Computed values

Task: estimate the hybrid DFT (HSE06) result for MnTlCsBr4 [#11].
Answer: max abs(m) in Mn atomic spheres 4.38 μ_B

Q: What does r²SCAN+rVV10 give for monoclinic Ni5Ge3(100) on a tetragonal MgF2(110) substrate (remark: this method failed a lab check: work of separation)?
A: The ideal work of separation is 0.66 J/m^2.

Task: estimate the DFT (r2SCAN) result for ZrMgN2 [#141].
Answer: in-plane electron effective mass m*ab 0.21 m0 and me*[001] 1.5 m0

Q: What does DFT (r2SCAN) give for Au6Sr2Si3 [#189]?
A: The elastic tensor component C11 is 140 GPa, the elastic tensor component C12 is 74.2 GPa, the elastic tensor component C13 is 48.9 GPa, the elastic tensor component C33 is 128 GPa and the elastic tensor component C44 is 16.6 GPa.

Task: estimate the DFT (r2SCAN) result for MgGeP2O8 [#12] (-1% strain applied along the [001] axis) (remark: without LO-TO splitting).
Answer: ω_max(Γ) 1253 cm-1

Task: estimate the r²SCAN with HSE06 band edges result for a Co atom occupying a Li lattice site (Co_Li) in ferroelectric lithium metaniobate (remark: further charges may be stable).
Answer: (+/0) donor level above the valence band 3.86 eV and (+/0) donor level below the conduction band 1.17 eV

Task: estimate the DFT (r2SCAN) result for K2ZrI6O18 [#148].
Answer: maximum polar-mode LO frequency ωLO 830 cm-1

Task: estimate the r²SCAN+rVV10 result for SiO2(001) [I-42d] on a cubic RbCaF3(100) substrate.
Answer: d_min (film–substrate) 1.61 angstrom

Q: What does r²SCAN+U give for K2CoO6H6 [#148]?
A: The in-plane electron effective mass m*ab is 39 m0.

Q: What does hybrid DFT (HSE06) give for a neutral Sb-on-As antisite defect (Sb_As) (site 3 of 4) in Al5GaAs4Sb2 [#156] (48-atom supercell, referenced to the pure elements) (remark: doubtful: it includes the strain energy of another functional's geometry)?
A: The formation energy is 0.80 eV.

Q: What does DFT (r2SCAN) give for Rh4CoY5 [#123]?
A: The real part of the dielectric constant at a wavelength of 633 nm is -3.9 and the ε2 at 633 nm is 11.

Task: estimate the DFT (r2SCAN) result for Rh4MoW [#12].
Answer: volume per atom 14.3 Å3/atom

Q: What does DFT (r2SCAN) give for LaYO2Se [P21/m]?
A: The calculated bandgap energy is 2.88 eV.

Task: estimate the DFT (r2SCAN) result for La2Zr2O7 [Cmc21].
Answer: average Bader charge of La 2.18 e, average Bader charge of Zr 2.64 e and average Bader charge of O -1.38 e

Q: What does r²SCAN+U shifted to the HSE06 gap give for Ti2Mn2O7 [#12]?
A: The calculated absorption edge offset above Eg is 0.49 eV, the direct optical absorption onset E_onset at 10 μm⁻¹ is 2.10 eV and the ideal solar conversion efficiency of a 0.5 micron thick PV cell without phonon-assisted absorption is 14.9 %.

Task: estimate the DFT (r2SCAN) result for Ba2Al2Ge3 [C2/m].
Answer: average Bader charge of Ba 1.24 e, average Bader charge of Al 1.50 e and average Bader charge of Ge -1.83 e

Task: estimate the PET-OMat-S (machine-learned potential) result for Ga2Ru [#123].
Answer: volume per atom 17.2 Å3/atom

Q: What does HSE06 + spin-orbit coupling give for Al0.375Ga0.625N/GaN grown on GaN(10−10)?
A: The conduction band offset Ec(second layer) − Ec(first layer) is -0.364 eV, the calculated band gap Eg of the first layer is 3.818 eV and the calculated band gap Eg of the second layer is 3.222 eV.

Task: estimate the DFT (r2SCAN) result for Ga4PdIr3 [#123].
Answer: real part of the dielectric constant at a wavelength of 633 nm -1.5 and ε2 at 633 nm 13

Q: What does HSEsol give for CuSrF4 [#140]?
A: The volume per atom is 13.8 Å3/atom.
In experiments on it, the volume is 14.16 Å³/atom (diffraction).

Q: What does r²SCAN+rVV10 give for ZrSe2 [P63/mmc]?
A: The me* is 2.10 m0.

Q: What does r²SCAN+rVV10 give for orthorhombic GeS(100) on a tetragonal SnO2(110) substrate?
A: The ideal work of separation is 0.66 J/m^2, the d_min (film–substrate) is 2.01 angstrom and the dipole-induced potential shift at the interface is -1.19 eV.

Q: What does hybrid DFT (HSE06) give for a Sc atom occupying a Zr lattice site (Sc_Zr) in orthorhombic trizirconium tetranitride (4c lattice site at (0.23, 0.25, 0.85) in reduced coordinates)?
A: The (0/-) acceptor level above the valence band is 0.00 eV and the (0/-) acceptor level below the conduction band is 1.98 eV.

Task: estimate the DFT (r2SCAN) result for CeCr2Al20 [Fd-3m].
Answer: interband imaginary permittivity ε″ at 3 eV 19 and interband imaginary permittivity ε″ at 5 eV 7.8

Q: What does r²SCAN with HSE06 band edges give for a Cl atom occupying an O lattice site (Cl_O) in CaGe4O9 [#5] (4c position, (x, y, z) = (0.22, 0.67, 0.4), growth chemical potentials minimizing the defect's E_form)?
A: The defect formation energy of the +1 charge state for EF at the valence band edge is -1.74 eV and the defect formation energy of the -1 charge state for EF at the valence band edge is 6.14 eV.

Task: estimate the hybrid DFT (HSE06) result for Bi substituting for Sb (8-fold site) in BaCaZnSb2 [Cmc21] (1 in 12).
Answer: substitution energy E_sub 0.41 eV

Q: What does r²SCAN+rVV10 give for niobium(IV) sulfide (NbS2) [#187]?
A: The average Bader volume of Nb is 12.6 Å^3 and the average Bader volume of S is 23.2 Å^3.

Q: What does DFT (r2SCAN) give for Ni2Co [#164]?
A: The mass density is 9.23 g cm⁻³, the E_compound − E_competing phases is 19 meV atom⁻¹, the atomisation energy per atom is 4.68 eV per atom and the density of states at the Fermi energy is 0.98 per eV per atom.

Q: What does DFT (r2SCAN) give for Sn8AuCu [#21] ((010)-plane biaxial strain: +1.6%)?
A: The N(E) within ~0.2 eV of EF is 0.440 states/eV per atom, the strain energy per atom is 2.098 meV atom⁻¹ and the ⟨σ∥⟩ (tension positive) is 0.607 GPa.

Q: What does DFT (r2SCAN) give for TmAl2 [Fd-3m]?
A: The elastic tensor component C11 is 197 GPa, the elastic tensor component C12 is 36.3 GPa and the elastic tensor component C44 is 64.9 GPa.

Q: What does DFT (r2SCAN) give for ScAu3Al7 [R-3c]?
A: The unscreened free-carrier plasma energy ħω_p is 3.56 eV, the minimum unscreened plasma energy over polarizations is 2.38 eV, the lowest plasmon energy is 15.57 eV, the solar energy absorption of an opaque layer is 43 %, the visible transmittance T_vis at a film thickness of 10 nm is 15 % and the bandwidth of hyperbolic dispersion is 0.00 eV.

Task: estimate the r²SCAN with HSE06 band edges result for interstitial S (S_i) in Zn3MgS4 [#215] (in the growth limit that most favours this defect).
Answer: defect formation energy of the +3 charge state for EF at the valence band edge 1.38 eV, defect formation energy of the +2 charge state for EF at the valence band edge 0.87 eV, defect formation energy of the +1 charge state for EF at the valence band edge 1.35 eV, defect formation energy of the 0 charge state for EF at the valence band edge 1.93 eV, defect formation energy of the -1 charge state for EF at the valence band edge 5.24 eV and defect formation energy of the -2 charge state for EF at the valence band edge 8.57 eV